Experiment gives CuAlBr3Cl (alloy, P-42c) an optical gap of 4.39 eV (diffuse reflectance onset). At the HSE06 level, CuAlBr3Cl (space group P1) shows a computed E_gap of 4.28 eV.
According to HSE06, RbBiSnBr6 (space group P312) has a computed E_gap of 3.14 eV.
Experimentally, GaTe0.5Se0.5 (alloy, monoclinic, C2/m) has a band gap of 1.8 eV (nanostructure, photoluminescence). At the HSE12 level, a freestanding sheet of Ga2TeSe (space group C2/m) (thickness 1 layer) shows a computed E_gap of 2.58 eV.
At the HSE06 level, KCa7Si3O12F3 (space group P31c) shows a computed E_gap of 6.58 eV.
According to r2SCAN, FrCrF6 (space group R-3m) (spins alternating (10-10) planes) has a computed E_gap of 0.00 eV.
At the HSE06 level, Hg3STeSe (space group Cc) shows a computed E_gap of 0.00 eV.
According to HSE06, Bi3Mn2O7 (space group P21) has a computed E_gap of 2.41 eV.
According to HSE06, LiCuO2 (space group I41/amd) has a computed E_gap of 1.87 eV.
At the r2SCAN level, Cu2HgSnTe2I2 (space group Pmma) shows a computed E_gap of 0.67 eV.
At the HISS level, MgAu2GeO4 (space group I-4) (in the unit cell of MgAg2GeO4) (remark: doubtful) shows a computed E_gap of 1.08 eV.
According to r2SCAN+rVV10, Ba8As5Se (space group I-4) has a computed E_gap of 0.00 eV.
According to PBEsol, Ga8Te3Se (space group Amm2) has a computed E_gap of 0.00 eV.
According to HSE06, InSnBi (space group Pnma) has a computed E_gap of 0.00 eV.
According to DD-r2SCANH with spin-orbit coupling, MgHgZn2Se4 (space group I-42m) has a computed E_gap of 2.22 eV.
According to r2SCAN+rVV10, RbKSc2Br8 (space group R-3) has a computed E_gap of 4.28 eV.
At the HSE06 level, Sr3Mg2Cu2As4 (space group P-3m1) shows a computed E_gap of 1.05 eV.
At the HSE06 level, BaScO6I (space group P312) shows a computed E_gap of 4.18 eV.
At the HSE06 level, Ni3RhO6 (space group R-3) shows a computed E_gap of 0.00 eV.
According to HSE06, InAsTe3 (space group P21/m) has a computed E_gap of 0.23 eV.
At the DD-r2SCANH level, C2H6Br5SeTa (space group Cmc21) ((100) plane strained biaxially by +1.6%) shows a computed E_gap of 4.10 eV.
At the HSE06 level, (HCl)(HI) (space group Cm) shows a computed E_gap of 4.93 eV.
At the HSE06 level, BeZnSe2 (space group Pmc21) shows a computed E_gap of 3.42 eV.
At the HSE06 level, FeCoAlSi (space group Pmmm) shows a computed E_gap of 0.00 eV.
At the r2SCAN+rVV10 level, TiAlAs2 (space group Pnnm) shows a computed E_gap of 0.00 eV.
At the HSE06 level, Ca2MgBiSb (space group Cmc21) shows a computed E_gap of 0.71 eV.
At the r2SCAN level, Ba3(BH4)3(BO3) (space group Cmc21) shows a computed E_gap of 4.32 eV.
According to HSE06, a (100) slab of KNaMoO2F4 (space group P4/nmm) (9.0-Å-thick slab) has a computed E_gap of 3.27 eV.
At the HSE06 level, CuHg2AlS4 (space group I-4) shows a computed E_gap of 1.34 eV.
As measured, unstrained SrSnO3 (Pnma) has a band gap of 4.1 eV. At the revM06 level, tetragonal SrSnO3 (space group I4/mcm) (-3.6% uniaxial strain along [110]) shows a computed E_gap of 6.08 eV.
At the GW (G0W0 from r2SCAN) level, CaPdF4 (space group I4/mcm) shows a computed E_gap of 4.91 eV.
At the HSE06 level, cryolite-type Na3ScCl6 shows a computed E_gap of 5.61 eV.
According to HSE06, Y3Rh2In (space group P4/mmm) has a computed E_gap of 0.00 eV.